Computed values

Ba2CuOsO6 [I4/mmm] by hybrid DFT (HSE06) -> computed electronic band gap 0.80 eV
hexagonal RuCuAl₂ intermetallic [P6₃mc] by MACE-MPA-0 (machine-learned potential) -> formation enthalpy -0.35 eV per atom
ScAuGe [F-43m] by PET-OMat-S (machine-learned potential) -> average volume per atom 20.7 A^3/atom; vs measured: ScAuGe (P63mc): volume = 18.34 Å³/atom (diffraction)
In2O3 [Ia-3], P migration by the interstitial mechanism, bixbyite, charge +5 by DFT (r2SCAN) (remark: r2SCAN's barrier changed by -0.57 eV from the smaller supercell to the larger, so it may not be converged in the cell's size) -> E_mig for 3D diffusion 1.99 eV
tetragonal manganese zinc telluride (MnZn₃Te₄) [P4̄2m] by DFT-LDA (remark: doubtful: it includes the strain energy of another functional's geometry) -> formation enthalpy -0.27 eV per atom
hexagonal titanium (101̄0)/tetragonal lutetium phosphate (110) interface by r2SCAN+rVV10 (remark: this method failed a lab check: work of separation) -> work of separation W_sep 1.85 J/m^2
SrTe, Te migration by the vacancy mechanism, rock-salt, charge +2 by RPA+ on HSE06's orbitals (remark: not checked against measurements) -> activation energy for one nearest-neighbor hop (4.74 Å) 1.78 eV
YPtAs [P63/mmc] by DFT (r2SCAN) -> shear elastic modulus 49 GPa, Young's modulus (Y) 129 GPa
trigonal MgHgSeS [P3m1], (011̄2) facet by r2SCAN+rVV10 -> surface energy γ 0.56 J/m^2
monoclinic barium cerium nickel selenide (BaCeNiSe₄) [P2₁/m] by r2SCAN+rVV10 -> magnetic moment 0.00 μB per atom
orthorhombic Mg₈Ag₂Sn intermetallic [Imm2] by DFT (r2SCAN) -> formation enthalpy -0.10 eV per atom
orthorhombic MnFePd₄ intermetallic [Cmmm] by DFT (r2SCAN) -> logarithmic volume derivative of the magnetic moment 0.40, bulk modulus (K) 162 GPa
β-Ba₃Y(BO₃)₃, for T = 300 K by DFT (r2SCAN) -> size of cubic forces relative to harmonic forces in per cent for classical thermal motion 14, 4ph percentage of the scattering rate of heat-carrying modes 8, percent of lattice heat conduction due to interband phonon tunneling 20
Rb4AuICl2 [P2/m] by r2SCAN+rVV10 shifted to the HSE06 gap -> long-wavelength index of refraction 1.75, electronic dielectric constant 3.08, index of refraction at 589 nm 1.82, long-wavelength refractive-index anisotropy 0.008, Δn(589 nm) 0.018, V-number 16
orthorhombic zinc scandium gallium oxide (ZnScGaO₄) [Imma], for T = 300 K by DFT (r2SCAN) -> single-grain lattice thermal conductivity κl (a axis, 100 nm grain) 6.5 W m-1 K-1, intragrain lattice thermal conductivity along b for a grain size of 100 nm 7.1 W m-1 K-1, lattice thermal conductivity κL of an individual 100 nm crystallite along the c axis 6.2 W m-1 K-1
scheelite lanthanum niobate, substitutional zirconium on the lanthanum site (Zr_La), under the most favorable growth conditions for the defect by r2SCAN with HSE06 band edges (remark: further charges may be stable) -> E_form (EF at midgap) -0.21 eV